Within PET-OMat-S (machine-learned potential), Al5N2P2As [R3m] (ε_[1-100] = -2%, uniaxial) is found to have a V/N of 16.7 Å^3/atom.
Au2CdGeTe4 [Fmm2] was studied in DFT (PBEsol), where its V/N equals 30.9 Å^3/atom.
ZrPdSi [Pnma] (under biaxial strain of +4.5% in the (001) plane) was studied in HISS, where its V/N equals 17.2 Å^3/atom.
Within r2SCAN+U, ferric titanate [C2/c] is found to have a V/N of 10.5 Å^3/atom. Experimentally, Fe2TiO5 (C2/c) has a volume of 10.43 Å³/atom (diffraction).